Simulation summary

Q: What does HSE06 give for AlGaPSb [P222$_1$, #17]?
A: The density is 4.225 g/cm³, the mean distance to the nearest neighbour is 2.471 Å, the lattice constant a is 5.796 Å, the lattice constant b is 5.830 Å, the lattice constant c is 5.803 Å and the mean distance from Ga to its 4 nearest neighbours is 2.521 Å.

Task: estimate the r²SCAN result for PdLaSbH [P3m1, #156].
Answer: field gradient Vzz (H) 0.30 ×10²¹ V/m², field gradient's asymmetry (H) 0.00, quadrupole coupling size (H) 0.021 MHz and highest NQR line (H) 0.016 MHz

Q: What does r2SCAN with HSE06 band edges give for wurtz-stannite SnCdLi$_2$S$_4$?
A: The p type limit above valence band is 0.99 eV and the n type limit below conduction band is 0.57 eV.

Task: estimate the DD-RSH-CAM result for an O vacancy in Ba$_2$InTaO$_6$ (barium indium tantalate) [Fm-3m, #225] (remark: further charges may be stable).
Answer: transition level above valence band (+2/+1) 3.76 eV, transition level below conduction band (+2/+1) 3.39 eV, transition level above valence band (+1/0) 3.87 eV, transition level below conduction band (+1/0) 3.29 eV, transition level above valence band (0/-1) 5.81 eV and transition level below conduction band (0/-1) 1.35 eV

In experiments on ReO3 (Pm-3m), the plasma energy is 5.5 eV.
Task: estimate the r2SCAN+D3(BJ)-ATM result for cubic rhenium(VI) oxide.
Answer: density of states within about 0.2 eV of the Fermi level 0.215 states/eV per atom, mean Fermi velocity 8.889 10⁵ m/s, Drude plasma energy (mean over directions) 5.878 eV and resistivity times mean free path, ρλ (mean over directions) 12.98 10⁻¹⁶ Ω m²

Q: What does r²SCAN give for Cd solute in W at 550 K?
A: The free energy of segregation to grain boundaries is -1.394 eV, the segregation energy at the deepest site is -1.623 eV and the volume added per dissolved atom is 2.620 Å³.

Q: What does r²SCAN give for CuGdO$_3$ [Pnma, #62]?
A: The rms displacement at 298 K (Gd, a) is 0.071 Å, the rms displacement at 298 K (Gd, b) is 0.064 Å, the rms displacement at 298 K (Gd, c) is 0.070 Å, the rms displacement at 298 K (Cu, a) is 0.083 Å, the rms displacement at 298 K (Cu, b) is 0.060 Å and the rms displacement at 298 K (Cu, c) is 0.064 Å.

Task: estimate the HSE06 with spin-orbit coupling where it matters, at 300 K result for FeSi-type ruthenium monosilicide [P2$_1$3, #198].
Answer: density-of-states mass of the holes in HSE06 2.61 mₑ

Q: What does r²SCAN give for Ti$_3$NiS$_6$ [P-31c, #163]?
A: The nearest neighbours (Ni–S) is 2.40 Å and the nearest neighbours (Ti–S) is 2.41 Å.

Task: estimate the r²SCAN result for Ga$_4$Ir$_2$Sc [R-3m, #166].
Answer: nearest neighbours (Ir–Ga) 2.52 Å and nearest neighbours (Sc–Ga) 2.79 Å

Q: What does Boltzmann equation in r2SCAN+rVV10 give for Hg$_3$MgTe$_4$ [P-43m, #215] (temperature: 300)?
A: The mean width of the phonons, as a share of their frequency, at 300 K by the Boltzmann equation in r2SCAN is 10.22 %.

Q: What does r²SCAN give for NaAlO$_2$ (sodium metaaluminate) [P4$_1$2$_1$2, #92]?
A: The hole mass (in the ab plane) is 3.8 m_e and the hole mass (along c) is 2.8 m_e.